In experiments on Nb3Ge (Pm-3n), the volume is 17.25 Å³/atom (diffraction). At the DFT (r2SCAN) level, A15 Nb3Ge shows an atomic volume of 17.0 Å³ per atom.
At the r2SCAN+rVV10 level, CdHg4Se3Te2 [Imm2, No. 44] (biaxially strained by +0.8% in the (001) plane) shows an atomic volume of 31.3 Å³ per atom.
In experiments on Sb2S3 (Pnma), the volume is 24.36 Å³/atom (diffraction). According to DFT (r2SCAN), stibnite Sb2S3 [Pnma, No. 62] has an atomic volume of 26.0 Å³ per atom.
According to r2SCAN+rVV10, BaPbI4 [C2/m, No. 12] has an atomic volume of 46.8 Å³ per atom.